Calculated properties

## Rb4DyHo3Se8 (R-3m)
r2SCAN+rVV10 results
energy above hull: 0.0 meV/atom
density: 5.69 g/cm³

## Zn2SeS (P3m1)
r²SCAN results
largest Pockels coefficient: 2.23 pm/V
largest n3r: 32.0 pm/V
largest n3r over the permittivity along the field: 3.46 pm/V

## KGeI₂Cl (P2₁/m)
r2SCAN+rVV10 results
field gradient Vzz (Cl): 16.0 ×10²¹ V/m²
field gradient's asymmetry (Cl): 0.11
quadrupole coupling size (Cl): 31.7 MHz
highest NQR line (Cl): 15.9 MHz

## Fe5Ge (Cmmm)
HSE06 results
formation energy: -0.10 eV/atom

## UKI₆ (C2/m)
r2SCAN+rVV10 results
hole density of states mass: 1.5 m_e
effective density of valence states at 300 K: 4.5e+19 per cm³
distance to the next valence band of its spin: 0.10 eV

## EuCu4Ga (Cmmm), 151Eu Mössbauer spectrum
r²SCAN results
isomer shift against EuF3 (Eu): -6.1 mm/s
quadrupole coupling (Eu): 10.57 mm/s
field gradient Vzz (Eu): 8.41 ×10²¹ V/m²
field gradient's asymmetry (Eu): 0.29

## Hf2FeCu (P4/mmm), (110) surface, 8.8 Å film
r²SCAN results
remark: doubtful
surface energy: 1.97 J/m2

## Ti2NbRu3 (P4/mmm)
r²SCAN results
electrons per atom (filled shells, Ti 3d): 2.7
band centre from the Fermi level (filled shells, Ti 3d): -3.04 eV
electrons per atom (filled shells, Nb 4d): 4.1
band centre from the Fermi level (filled shells, Nb 4d): -3.35 eV
electrons per atom (filled shells, Ru 4d): 7.3
band centre from the Fermi level (filled shells, Ru 4d): -3.38 eV

## PbZn₅Pr₂ (Cmcm)
r²SCAN results
bulk modulus: 72 GPa

## C₂H₁₀Li₂N₂O₈S₂ (C2/c)
r2SCAN+rVV10 results
energy above hull: 52 meV/atom
cohesive energy: 4.17 eV/atom
density: 2.03 g/cm³

## Sr5CaS6 (C2/m), at 300 K
r2SCAN+rVV10 results
lattice thermal conductivity: 7.6 W/(m K)
isotopically pure lattice thermal conductivity: 7.7 W/(m K)
lattice thermal conductivity in 100 nm grains: 4.2 W/(m K)
lattice thermal diffusivity: 5.2 mm²/s
isochoric heat capacity: 1.47 MJ/(m³ K)
heat capacity weighted anharmonic linewidth percent of frequency: 1.0

## Y2Ag2SeS3 (Cm)
r²SCAN results
mean Bader basin volume (Ag): 20.4 Å³
mean Bader basin volume (Y): 14.6 Å³
mean Bader basin volume (Se): 29.7 Å³
mean Bader basin volume (S): 27.0 Å³

## ordered CdSn₀.₅Si₀.₅P₂ (I4̄), 300 K
r²SCAN results
lattice thermal conductivity: 12 W/(m K)
isotopically pure lattice thermal conductivity: 12 W/(m K)
lattice thermal conductivity in 100 nm grains: 3.5 W/(m K)
lattice thermal diffusivity: 7.7 mm²/s
isochoric heat capacity: 1.57 MJ/(m³ K)
heat capacity weighted anharmonic linewidth percent of frequency: 0.99

## GaIn₃NAs₃ (Amm2)
r²SCAN results
density of states within about 0.2 eV of the Fermi level: 0.160 states/eV per atom

## BaV8O16 (P-1)
HSE06 results
calculated band gap: 1.30 eV

## MgMnO₂H₂Cl₂ (P3m1)
r2SCAN+U+rVV10 results
energy above hull: 27 meV/atom
density: 2.94 g/cm³

## Be₇SiN₆ (R3̄m)
r²SCAN results
bulk modulus: 215 GPa

## Al₃NiFe₄ (Cmmm)
MS-PBEl results
remark: doubtful
magnetic moment: 0.01 μB/atom

## MnBaPF (P4/nmm)
r²SCAN results
remark: without LO-TO splitting
highest zone-center phonon: 319 cm-1

## ordered Hf₀.₅Ti₀.₅Se₂ (P2/m), +2% biaxial (100) strain at constant perpendicular cell length
r2SCAN+D3(BJ) results
calculated band gap: 0.21 eV

## BaRhGe (P4/nmm)
r2SCAN+rVV10 results
nearest neighbours (Rh–Ge): 2.45 Å
nearest neighbours (Ba–Ge): 3.35 Å

## AlPt₅Hf (P4/mmm), neutral antisite platinum on the hafnium sublattice, 28-atom supercell, referenced to the pure elements
GGA-PBEsol results
formation energy: 5.28 eV

## Li2O2 (P-6m2)
r²SCAN results
bulk modulus: 80 GPa
measured: Li2O2 (P63/mmc): bulk modulus = 94.77 GPa (powder, synchrotron XRD in a diamond anvil cell to 57 GPa)

## MgPb₂Cs₃F₉ (P3̄m1)
r2SCAN+SOC results
valence spin splitting: 0.00 meV
valence spin splitting coefficient α: 0.00 eV Å
conduction spin splitting: 0.00 meV
conduction spin splitting coefficient α: 0.00 eV Å

## NiCrSrP₂ (I4̄m2)
r²SCAN results
remark: metallic, and in good metals electrons carry most of the heat
bulk over shear modulus: 1.70
longitudinal sound speed: 5.38 km/s
transverse sound speed: 3.09 km/s
mean sound speed: 3.43 km/s
Debye temperature: 392 K
minimum lattice thermal conductivity: 0.95 W/(m K)

## InSbSe₃ (Cmc2₁)
HSE06+SOC results
undoped conductivity over relaxation time (a, 300 K): 1.8e-05 ×10¹⁸ per Ω m s
undoped conductivity over relaxation time (a, 600 K): 0.017 ×10¹⁸ per Ω m s
undoped conductivity over relaxation time (a, 900 K): 0.25 ×10¹⁸ per Ω m s
undoped conductivity over relaxation time (b, 300 K): 8.4e-06 ×10¹⁸ per Ω m s
undoped conductivity over relaxation time (b, 600 K): 0.0061 ×10¹⁸ per Ω m s
undoped conductivity over relaxation time (b, 900 K): 0.070 ×10¹⁸ per Ω m s

## C₁₆H₂Br₂F₁₀N₄ (P1̄)
r2SCAN+rVV10 shifted to the HSE06 gap results
refractive index at long wavelengths: 1.88
electronic permittivity: 3.54
refractive index at 589 nm: 2.02
birefringence at long wavelengths: 0.633
birefringence at 589 nm: 0.857
Abbe number: 5.1

## FeY₃Si₃ (C2/m)
r²SCAN results
volume: 20.1 Å³/atom

## Ga₂Fr₂P₂O (C2/m)
r2SCANh results
calculated band gap: 1.94 eV

## Bi10Te3 (R-3m)
r2SCAN+D4 results
volume: 35.7 Å³/atom

## AuPd₆La₂B (C2/m)
r²SCAN results
remark: metallic, and in good metals electrons carry most of the heat
bulk over shear modulus: 3.80
longitudinal sound speed: 3.79 km/s
transverse sound speed: 1.67 km/s
mean sound speed: 1.89 km/s
Debye temperature: 210 K
minimum lattice thermal conductivity: 0.56 W/(m K)

## NbCo9Al2 (P4/mmm)
r²SCAN results
mean Bader basin volume (Nb): 12.7 Å³
mean Bader basin volume (Co): 13.1 Å³
mean Bader basin volume (Al): 5.5 Å³